{"formula": "Cd3VCl8", "sg": "R-3m", "xc": "HSE", "calculated band gap [eV]": 3.1}
{"formula": "LaAg2Ga2", "sg": "I4/mmm", "xc": "r²SCAN", "resistivity times mean free path along worst axis [×10⁻¹⁶ Ω m²]": 15.0}
{"formula": "Sr2PtH6", "sg": "Cmce", "case": "300 K", "xc": "r²SCAN", "lattice thermal conductivity [W/(m K)]": 2.4, "isotopically pure lattice thermal conductivity [W/(m K)]": 2.4, "lattice thermal conductivity in 100 nm grains [W/(m K)]": 1.8, "lattice thermal diffusivity [mm²/s]": 1.4, "isochoric heat capacity [MJ/(m³ K)]": 1.76}
{"formula": "Sc2Pd5Pt", "sg": "Pbam", "xc": "r²SCAN", "field gradient Vzz (Sc) [×10²¹ V/m²]": 0.33, "field gradient's asymmetry (Sc)": 0.07, "quadrupole coupling size (Sc) [MHz]": 1.78, "highest NQR line (Sc) [MHz]": 0.380}
{"formula": "Rb2Ni(H2P2O7)2·2H2O", "sg": "P-1", "xc": "r2SCAN+U", "rms displacement along one axis at 0 K (Rb) [Å]": 0.056, "rms displacement along one axis at 0 K (Ni) [Å]": 0.045, "rms displacement along one axis at 0 K (H) [Å]": 0.131, "rms displacement along one axis at 0 K (P) [Å]": 0.046, "rms displacement along one axis at 0 K (O) [Å]": 0.067}
{"formula": "amorphous Lu0.6Sr0.4O0.79N0.34 on GaN", "xc": "r2SCAN with hybrid band edges", "remark": "a learned potential made the glass", "hole barrier [eV]": -0.794}
{"formula": "chalcopyrite MgSiAs2", "xc": "r²SCAN", "shear modulus [GPa]": 32, "Young's modulus [GPa]": 83}
{"formula": "Y3TiN4", "sg": "Cmmm", "xc": "r2SCAN, with independent particles", "film's extinction coefficient k at 365 nm": 1.21, "film's refractive index n at 365 nm": 2.54}
{"formula": "Y3Zn2Ge4", "sg": "C2/m", "xc": "r²SCAN", "states at the Fermi level [per eV per atom]": 0.36}
{"formula": "Y2AlN3", "sg": "Immm", "xc": "r²SCAN", "lattice constant a [Å]": 3.249, "lattice constant b [Å]": 4.815, "lattice constant c [Å]": 9.771, "density [g/cm³]": 5.362, "mean distance to the nearest neighbour [Å]": 2.231, "mean distance from Al to its 6 nearest neighbours [Å]": 2.249}
{"formula": "Au5Bi2Sb2", "sg": "C2/m", "xc": "r2SCAN+rVV10", "mean Bader basin volume (Au) [Å³]": 23.7, "mean Bader basin volume (Bi) [Å³]": 26.2, "mean Bader basin volume (Sb) [Å³]": 23.9}
{"formula": "RbNa3Ca4Br12", "sg": "Im-3", "xc": "r2SCAN+rVV10", "mean Bader charge (Rb) [e]": 0.88, "mean Bader charge (Na) [e]": 0.89, "mean Bader charge (Ca) [e]": 1.56, "mean Bader charge (Br) [e]": -0.82}
{"formula": "Sr2SiS4", "sg": "P21/m", "xc": "r²SCAN", "calculated least direct gap [eV]": 3.58, "experimental value": "optical gap = 4.35 eV (roughly, the onset of absorption, at an unstated temperature, by diffuse reflectance, on a powder)"}
{"formula": "Na2PdH2", "sg": "I4/mmm", "xc": "r²SCAN", "remark": "metallic, and in good metals electrons carry most of the heat", "bulk over shear modulus": 1.52, "longitudinal sound speed [km/s]": 3.96, "transverse sound speed [km/s]": 2.35, "mean sound speed [km/s]": 2.60, "Debye temperature [K]": 320, "minimum lattice thermal conductivity [W/(m K)]": 0.82}
{"formula": "a-HfO2 with a crystalline AlRu metal gate, interfacial oxygen 2 nm⁻²", "xc": "r²SCAN", "remark": "a learned potential made the glass; this method failed its lab check", "effective work function [eV]": 4.153}
{"formula": "Mn3Ga2Br8", "sg": "C2/m", "xc": "r2SCAN+U+rVV10", "hole mass (at 19° from a) [m_e]": 1.2, "hole mass (along b) [m_e]": 2.1, "hole mass (at 19° from the normal to the ab plane) [m_e]": 2.6}
{"formula": "amorphous Hf-doped In2O3 (9 cation % Hf)", "xc": "r2SCAN+rVV10", "remark": "a learned potential made the glass; this method failed its lab check; its conductivities tend to be low", "Allen-Feldman thermal conductivity (100 K) [W/(m K)]": 0.458, "Allen-Feldman thermal conductivity (150 K) [W/(m K)]": 0.604, "Allen-Feldman thermal conductivity (200 K) [W/(m K)]": 0.706, "Allen-Feldman thermal conductivity (250 K) [W/(m K)]": 0.775, "Allen-Feldman thermal conductivity (400 K) [W/(m K)]": 0.878, "Allen-Feldman thermal conductivity (500 K) [W/(m K)]": 0.908}
{"formula": "CsNaB2Cl8", "sg": "P-3", "xc": "r2SCAN+rVV10", "field gradient Vzz (Cs) [×10²¹ V/m²]": 3.52, "field gradient's asymmetry (Cs)": 0.00, "quadrupole coupling size (Cs) [MHz]": 0.292, "highest NQR line (Cs) [MHz]": 0.063, "field gradient Vzz (Na) [×10²¹ V/m²]": -0.041, "field gradient's asymmetry (Na)": 0.00}
{"formula": "CoPt6Mn5", "sg": "Cmmm", "xc": "PET-OMat-S (machine-learned potential)", "shear modulus (Hill average) [GPa]": 73.17, "Young's modulus (Hill average) [GPa]": 188.3, "Poisson's ratio (Hill average)": 0.287, "longitudinal speed of sound in a polycrystal [km/s]": 4.149, "transverse speed of sound in a polycrystal [km/s]": 2.267, "elastic Debye temperature [K]": 307.8}
{"formula": "LuMoO4Cl", "sg": "P-1", "xc": "PET-MAD-S 1.6 (machine-learned potential)", "lowest optical phonon at the zone centre (negative if imaginary) [cm⁻¹]": 52.93}
{"formula": "3R-MoSeS", "sg": "R3m", "xc": "r2SCAN+rVV10", "highest phonon frequency [cm-1]": 442, "mean phonon frequency [cm-1]": 249, "Debye temperature of the mean phonon frequency [K]": 477, "widest phonon gap [cm-1]": 41, "zero point energy [meV/atom]": 46.2, "isochoric specific heat at 298 K [J/(g K)]": 0.317}
{"formula": "Sn2PbCd2S5", "sg": "C2/m", "xc": "HSE", "formation energy [eV/atom]": -0.5}
{"formula": "Ba5Se4S", "sg": "Immm", "case": "conduction-band electrons", "xc": "HSE06 + spin-orbit coupling", "Seebeck coefficient at 600 K (doping 1e+18 per cm³) [μV/K]": -584, "Seebeck coefficient at 600 K (doping 1e+19 per cm³) [μV/K]": -387, "Seebeck coefficient at 600 K (doping 1e+20 per cm³) [μV/K]": -198, "Seebeck coefficient at 600 K (doping 1e+21 per cm³) [μV/K]": -62}
{"formula": "CdSc4P4S", "sg": "R3m", "xc": "PET-OMAD-S (machine-learned potential)", "lowest optical phonon at the zone centre (negative if imaginary) [cm⁻¹]": 22.22}
{"formula": "La2YAs2", "sg": "P4/mbm", "xc": "r2SCAN+rVV10", "magnetisation [T]": 0.053, "spin polarisation at Fermi level [%]": 40}
{"formula": "V2AlC MAX phase", "case": "(10-10) facet", "xc": "r²SCAN", "work function [eV]": 4.3}
{"formula": "TlAgMnCl4", "sg": "P21/m", "xc": "r2SCAN+U+rVV10", "Neel temperature [K]": 3.7, "mean field temperature [K]": 6.4, "Curie Weiss temperature [K]": -8.7, "magnon bandwidth [meV]": 0.78, "fastest magnon speed [km/s]": 0.46, "slowest magnon speed [km/s]": 0.21}
{"formula": "Sc6C2SeS3", "sg": "C2/m", "xc": "r²SCAN", "electrons per atom (filled shells, Sc 3d)": 1.8, "electrons per atom (filled shells, C 2p)": 3.5, "band centre from the Fermi level (filled shells, C 2p) [eV]": -2.48, "electrons per atom (filled shells, Se 4p)": 4.7, "band centre from the Fermi level (filled shells, Se 4p) [eV]": -4.93, "electrons per atom (filled shells, S 3p)": 4.8}
{"formula": "Rb2Hf(PO4)2", "sg": "P-3", "xc": "r²SCAN", "formation energy [eV/atom]": -2.8}
{"formula": "TiVRu2", "sg": "P4/mmm", "xc": "r²SCAN", "formation energy [eV/atom]": -0.6}
{"formula": "MnRuO4", "sg": "I41md", "case": "(110) facet, 2 O termination above MnRu", "xc": "r²SCAN", "surface energy [J/m2]": 1.5}
{"formula": "RbNa2PuF6", "sg": "R3", "xc": "r²SCAN", "formation energy [eV/atom]": -3.4}